Simulation summary

r2SCAN+rVV10 run on potassium tetrachloroplatinate (111) (P4/mmm)/AgScO2(01-12) (R-3m) interface finished: work of separation per unit area = 0.49 J/m2, shortest distance across the interface = 2.70 angstrom, interface dipole potential = -0.04 eV
r2SCAN+U run on MnZnMg6O8 (space group P4/mmm, no. 123) finished: average on-site force constant of Mg = 170 N/m, average on-site force constant of Zn = 162 N/m, average on-site force constant of Mn = 197 N/m, average on-site force constant of O = 178 N/m
r2SCAN+rVV10 run on Bi2YK3Te6 (space group C2/m, no. 12) finished: formation energy = -1.04 eV/atom
r2SCAN + SOC run on ZnNi9Si2 (space group P4/mmm, no. 123) finished: magnetic polarization J (spin only) = 0.21 T
r2SCAN+U and HSE06 run on MnNa5O4 (space group Pmn21, no. 31) (remark: signs depend on the cell's orientation) finished: piezoelectric stress coefficient e15 = 0.26 C/m², piezoelectric stress coefficient e24 = 0.32 C/m², piezoelectric stress coefficient e31 = 0.34 C/m², piezoelectric stress coefficient e32 = 0.20 C/m², piezoelectric stress coefficient e33 = 0.06 C/m²
PBEsol + SOC run on Cu3Au-type Pt3Ti finished: phonon energy ħω below which 50% of the resistivity ρ(77 K) arises = 14 meV
r2SCAN run on BeZrSi (space group P63/mmc, no. 194) finished: electric field gradient asymmetry η at the silicon nucleus = 0.00
r2SCAN run on Ni5Fe2Cr (space group I4/mmm, no. 139) finished: chromium site moment = -2.82 Bohr magnetons, iron site moment = 3.05 Bohr magnetons
r2SCAN+rVV10 run on 2H-tantalum diselenide finished: B/G ratio = 1.70, longitudinal speed of sound = 3.18 km/s, transverse sound velocity = 1.83 km/s, vm = 2.03 km/s, Debye characteristic temperature = 214 K, minimum lattice thermal conductivity = 0.48 W/m-K; vs experiment: Debye temperature 202 K (2H, calorimetric, specific heat)
r2SCAN run on Sc2BaS4 (space group Cmcm, no. 63), at 600 kelvin finished: frequency at which the normalised accumulated lattice thermal conductivity for 100 nm crystallites reaches 50% = 73 cm-1, frequency at which the normalised accumulated lattice thermal conductivity for 100 nm crystallites reaches 90% = 214 cm-1
PBEsol run on SrMnIrAs2 (space group F222) finished: formation energy = -0.60 eV/atom
r2SCAN run on IrCaBN (space group P4/nmm, no. 129) finished: bulk modulus K = 167 GPa
r2SCAN+rVV10 with HSE06 band edges run on InMg2AgSe4 (space group Cm, no. 8), Sn_In defect, in the growth environment that most promotes this defect (remark: further charges may be stable) finished: formation energy (EF = Eg/2) = 0.52 eV
r2SCAN+SOC run on Sc3SiSe2 (space group C2/c), (010) surface, 11.4 Å film (remark: doubtful: it includes the strain energy of another functional's geometry) finished: surface formation energy = 1.57 J/m2
r2SCAN run on SnPd5Sc6 (space group Cmmm, no. 65) finished: product of resistivity and electron mean free path along the least favourable axis = 15.1 ×10⁻¹⁶ Ω m²
PBEsol run on Pt2TiZrSi2 (space group P-4m2, no. 115) finished: directionally averaged hole effective mass (harmonic mean) = 0.611 m_e, G_VRH = 70.22 GPa, polycrystalline Young's modulus (Hill) = 185.5 GPa, second-order elastic constant C11 = 278.8 GPa, second-order elastic constant C12 = 101.5 GPa
r2SCAN run on Ru5PdAl6 (space group Immm) finished: electrical resistivity at 300 K = 12.0 μΩ·cm
r2SCAN run on Hf2MoSi2 (space group P4/mbm), (210) surface finished: WF = 4.28 eV
r2SCAN+rVV10 run on ZnAu2SiTe4 (space group I-42m) finished: Bader volume averaged over Au sites = 28.4 Å3, Bader volume averaged over Zn sites = 17.7 Å3, Bader volume averaged over Si sites = 17.7 Å3, Bader volume averaged over Te sites = 34.8 Å3
HSE06 run on strontium hexafluorozirconate (space group Cmme, no. 67), Zr_i defect (remark: further charges may be stable) finished: (0/+1) defect level above the top of the valence band = 7.42 eV, (0/+1) defect level below the bottom of the conduction band = 1.30 eV
SCAN run on CdPb2S2Se (space group Cm, no. 8) (remark: doubtful: it includes the strain energy of another functional's geometry) finished: formation energy = -0.61 eV/atom
Boltzmann equation in the hybrid HSE06, with Ga's mass set to 52 run on cobalt gallate (space group Fd-3m, no. 227), temperature: 300, mass of: Ga, mass: 52.0 finished: HSE06-BTE average phonon linewidth normalized by frequency at 300 K with mass substitution on one element = 1.51 %, κC/(κP + κC) at T = 300 K (phonon BTE, HSE06, mass substitution on one element) = 3.75 %, 4ph share of the total scattering rate of heat-carrying phonons at 300 K (HSE06 phonon BTE, mass substitution on one element) = 2.9 %, phonon mean free path at 50% cumulative lattice thermal conductivity at 300 K (BTE, HSE06, one element's mass changed) = 141.7 nm
r2SCAN+rVV10 run on amorphous Si10Se90 (remark: a learned potential made the glass; this method failed its lab check; its conductivities tend to be low) finished: AF thermal conductivity at 300 K = 0.124 W/m-K, thermal diffusivity (300 K) = 0.0994 mm²/s
PBEsol+DMFT run on Mn3Co4Ge2 (space group P-3m1) finished: largest long-lived d-shell local moment in the paramagnetic state = 3.314 Bohr magnetons, largest instantaneous d-shell magnetic moment = 3.512 Bohr magnetons